crystal; space group; system; method; result; observed
Au2CaF8; P4/mcc; -; DFT (r2SCAN); "CV,m at 50 K 64 J/(mol K); CV,m at 100 K 126 J/(mol K); CV,m at 200 K 197 J/(mol K); CV,m at 298 K 229 J/(mol K); CV,m at 600 K 261 J/(mol K); CV,m at 1000 K 270 J/(mol K)"; -
LiO3Ta; P-1; -; DFT (r2SCAN); "CV,m at 50 K 12.5 J/(mol K); CV,m at 100 K 34.0 J/(mol K); CV,m at 200 K 71.0 J/(mol K); CV,m at 298 K 92.0 J/(mol K); CV,m at 600 K 114.5 J/(mol K); CV,m at 1000 K 121.0 J/(mol K)"; LiO3Ta (R3c): heat capacity = 99 J/(mol K)
O6PuRh3; Cmmm; -; DFT (r2SCAN); "energy above the convex hull 72 meV per atom; E_coh 5.26 eV per atom; DOS at EF 0.38 per eV per atom; band-structure Sommerfeld coefficient γ_band 9.0 mJ/(mol K²); calculated density 9.10 g/cm^3; heat of formation with spin-orbit effects included -1.607 eV per atom"; -
Zr4TiN5; I4/m; -; DFT (r2SCAN); "energy above the convex hull 49 meV per atom; E_coh 7.04 eV per atom; DOS at EF 0.37 per eV per atom; band-structure Sommerfeld coefficient γ_band 8.8 mJ/(mol K²); calculated density 6.91 g/cm^3"; -
CoFeGaSi (110) surface; F-43m; thickness t = 3.9 Å; PBEsol+DMFT; Sommerfeld coefficient γ 74.76 mJ/(mol K²); -
Cu3Au-type Pt3Ti; -; uniaxial strain ∥ [111]: -1%; PBEsol+DMFT; Sommerfeld coefficient γ 3.140 mJ/(mol K²); -
RuAl2; Cmcm; -; PET-OMAD-S (machine-learned potential); "frequency of the lowest Γ-point optical mode (negative values denote imaginary frequencies) 106.5 cm-1; mean coefficient of linear thermal expansion at T = 300 K 9.283 ppm/°C; Grüneisen constant γ at 300 K 1.734; molar heat capacity at constant pressure and 300 K 66.03 J/(mol K); S(298.15 K) 69.09 J/(mol K)"; RuAl2 (orthorhombic TiSi2 type, Fddd): heat capacity = 62.01 J/(mol K) (ceramic, 300 K, laser flash)
Co4Ti5V; P4/mmm; -; DFT (r2SCAN); "energy above the convex hull 18 meV per atom; E_coh 5.01 eV per atom; DOS at EF 0.70 per eV per atom; band-structure Sommerfeld coefficient γ_band 16.4 mJ/(mol K²); calculated density 6.37 g/cm^3"; -